Simulation summary

- CaMg2N2 (space group P-3m1): DD-RSH-CAM computed energy gap 3.73 eV [experimental value: band gap = 3.25 eV (powder, optical reflectance)]
- NbSiC (space group P4/nmm): PBEsol lowest Γ-point phonon frequency excluding acoustic modes (imaginary reported as negative) 113.8 cm-1
- orthorhombic LiGaPo2 (space group Pna2_1): r²SCAN+rVV10 net spin moment 0.00 μ_B/atom
- BaRu2B2 (space group Fddd), (111) surface: r2SCAN WF 2.26 eV
- CuAl2 (space group P-3m1): PBEsol bulk modulus B 104 GPa [experimental value: CuAl2 (I4/mcm): bulk modulus = 113.4 GPa (4.2 K, ultrasonic pulse-echo)]
- VO2, slab cut parallel to the (100) plane, around 9 angstroms thick, outermost oxygen swapped out for sulfur: PBE nearest-neighbor distance averaged over all atoms 1.918 Å, thickness t measured between outermost atomic centres 9.925 Å, substituent–host NN distance in the slab 2.263 Å
- half-Heusler HfNiSi, (001) in-plane biaxial strain of -2.25%: GW (G₀W₀@PBE) computed lowest direct bandgap 1.853 eV
- tetragonal NaHgAs (space group P4/nmm): r2SCAN calculated density 6.91 g/cm³, ΔE vs. competing phases 100 meV/atom, cohesive energy per atom 1.72 eV per atom, density of states at the Fermi level 0.08 per eV per atom